DFT results

[r2SCAN] MnFeSi2 (P4/mmm): mean Bader charge (Mn) = -0.17 e, mean Bader charge (Fe) = -0.52 e, mean Bader charge (Si) = 0.34 e
[r2SCAN] Al₅Zn₁₂La₂ (R3̄m): bulk modulus = 84 GPa
[r2SCAN+U] MnRbP₃O₉ (Pnma): density = 2.94 g/cm³
[HSE06+BSE] rock-salt ZnO (Fm3̄m), -1.5% [111] uniaxial strain: refractive index at 589 nm with excitons = 2.207 [experiment: unstrained ZnO (P63mc): refractive index = 2.029 (at 589 nm)]
[r2SCAN0] InRbO₂ (R3m): theoretical smallest direct gap = 4.863 eV
[r2SCAN] CoGdC (P4₂/mmc), (100) surface plane, terminated by a half layer of Gd₂C over Co₂C: surface energy = 2.27 J/m²
[r2SCAN] IrPdSr₂O₆ (C2/m): hole mass (at 4° from c) = 1.1 m_e, hole mass (along b) = 3.8 m_e, hole mass (at 4° from the normal to the bc plane) = 12 m_e
[r2SCAN] RhFe₃As₈ (P2/m): plasma frequency = 1.73 eV, rms Fermi velocity = 2.91 ×10⁵ m/s, resistivity times mean free path = 56.5 ×10⁻¹⁶ Ω m², lowest plasma frequency = 0.85 eV, highest plasma frequency = 2.42 eV, resistivity times mean free path along best axis = 35.0 ×10⁻¹⁶ Ω m²
[r2SCAN] PtCaTeO₆ (P312): density = 6.47 g/cm³, energy above competing phases = -53 meV/atom, cohesive energy = 4.58 eV/atom
[r2SCAN-L] Co₃Mn (P6₃/mmc), under biaxial strain of -2% in the (0001) plane: net magnetic moment = 0.67 μB per atom [experiment: unstrained Co0.75Mn0.25 (alloy, Fm-3m): saturation moment per atom = 0.5 μB (magnetisation)]
[r2SCAN] Sc₄SnC₂Bi (P6̄m2): states at Fermi level with spin-orbit coupling = 0.45 per eV per atom
[HSEsol, of the electrons alone, at long wavelengths] ordered Mg₀.₅Hg₀.₅S (R3̄m): birefringence = 0.742, refractive index = 2.275
[HSE06+SOC] interface of Si₀.₃₇₅Ge₀.₆₂₅ with Si₀.₉₆₈₇₅Ge₀.₀₃₁₂₅ grown on Si(001): electron barrier from the first layer into the second = -0.219 eV, hole barrier from the first layer into the second = 0.623 eV, theoretical first layer's gap = 0.693 eV, theoretical second layer's gap = 1.097 eV
[r2SCAN] ThLi₅O₅ (C2/m): net spin moment (with spin-orbit coupling) = 0.72 μB per formula unit
[r2SCAN+rVV10] As2OS2 (P1): nearest neighbours (As–O) = 1.79 Å, nearest neighbours (As–S) = 2.27 Å
[r2SCAN] PtCaGe (Pnma): width of hyperbolic range = 0.00 eV, mean interband ε2 from 800 to 2500 nm = 32
[r2SCAN+rVV10] CeCs₂Br₄Cl₂ (C2/m), for T = 300 K: lattice thermal conductivity (a) = 0.35 W/(m K), lattice thermal conductivity (b) = 0.35 W/(m K), lattice thermal conductivity (c) = 0.30 W/(m K)
[r2SCAN] Mg₃CaO₄ (Pmmm), for T = 600 K: cubic forces at classical thermal displacements percent of harmonic = 18, four phonon percent of heat carrying phonons scattering = 23, tunnelling percent of conductivity = 18
[r2SCAN] Be₁₂Cr (I4/mmm): states at the Fermi level = 0.19 per eV per atom
[r2SCAN+U] MnZn₃O₄ (Pmn2₁): field gradient Vzz (Mn) = 0.65 ×10²¹ V/m², field gradient's asymmetry (Mn) = 0.35, quadrupole coupling size (Mn) = 5.15 MHz, highest NQR line (Mn) = 1.51 MHz
[r2SCAN with HSE06 band edges] SrBa₂O₃ (Immm), Cr_Sr: unpaired electrons (charge +4) = 0.00, unpaired electrons (charge +3) = 1, unpaired electrons (charge +2) = 2, unpaired electrons (charge +1) = 3, unpaired electrons (charge 0) = 4, unpaired electrons (charge -1) = 5
[r2SCAN+U] VPb₂OF₆ (C2/c): bulk over shear modulus = 2.71, longitudinal sound speed = 3.40 km/s, transverse sound speed = 1.69 km/s, mean sound speed = 1.90 km/s, Debye temperature = 231 K, minimum lattice thermal conductivity = 0.63 W/(m K)
[r2SCAN] Zn₂Sc₇B₁₀ (Cmmm): shear modulus = 132 GPa, Young's modulus = 305 GPa
[r2SCAN+rVV10] K4Sr2TiP4 (Cc): mean electron effective mass = 5.40 electron masses
[r2SCAN] Li3NiCr3S8 (R-3m): distance to the next valence band of its spin = 0.00 eV
[r2SCAN] BiSnAg₂ (P4/mmm): colour CIELAB (L*) = 88, colour CIELAB (a*) = 0.00, colour CIELAB (b*) = 7, colour CIELAB (C*) = 7
[r2SCAN] NiCu₂Si (P4/mmm): states at the Fermi level per eV per atom of its element (Cu 3d) = 0.14, states at the Fermi level per eV per atom of its element (Ni 3d) = 0.63, states at the Fermi level per eV per atom of its element (Si 3p) = 0.51
[r2SCAN] Ga₃Mn₂Cr₂Nb₂C₃ (C2/c): bulk modulus = 142 GPa
[HSE06] orthorhombic Si₂N₂O (Cmc2₁), diffusion of interstitial Ge, charge state 0: migration barrier (along [0 0 1]) = 0.81 eV
[r2SCAN] RuCo₃La₂P₄ (P4̄m2): band centre from the Fermi level (filled shells, Ru 4d) = -2.92 eV, electrons per atom (filled shells, P 3p) = 3.6, band centre from the Fermi level (filled shells, P 3p) = -4.41 eV
[r2SCAN] GaHg₂AgS₄ (I4̄2m), for T = 300 K: frequency below which heat is carried in 100 nm grains (50%) = 37 cm-1, frequency below which heat is carried in 100 nm grains (90%) = 226 cm-1
[r2SCAN] α-Zr2O(PO4)2 (C2/m): electron density of states mass = 4.0 m_e, effective density of conduction states at 300 K = 2e+20 per cm³, distance to the next conduction band = 0.11 eV, hole mass = 4.3 m_e, hole density of states mass = 6.7 m_e, effective density of valence states at 300 K = 4.3e+20 per cm³